Calculated properties

- tetragonal EuTi₂Ir₂ in I4/mmm, no. 139: PET-OMat-S (machine-learned potential) mean atomic volume 20.0 A^3/atom
- tetragonal ZrZnSb₂ in P4/mmm, no. 123: r²SCAN mean atomic volume 21.9 A^3/atom
- Rb2(C6HO4Cl2)2(C6H2O4Cl2)·6H2O in P-1: r²SCAN+rVV10 mean atomic volume 11.3 A^3/atom
- Ag2ZnSiS2Te2 in Fmm2: MACE-MPA-0 (machine-learned potential) mean atomic volume 25.9 A^3/atom
- Mg7Cu8CdP8 in P-4m2: r²SCAN mean atomic volume 16.4 A^3/atom
- tetragonal Mg₅CdZn₄Sn₂ in I4/mmm, no. 139, (001) in-plane biaxial strain of +0.8%: r²SCAN+D3(BJ) mean atomic volume 19.1 A^3/atom
- Sr5NbN5 in Pbcm: r²SCAN mean atomic volume 19.1 A^3/atom [experiment: volume = 19.22 Å³/atom (diffraction)]
- orthorhombic YNiGe₃ in Cmmm, no. 65: optB86b-vdW mean atomic volume 17.9 A^3/atom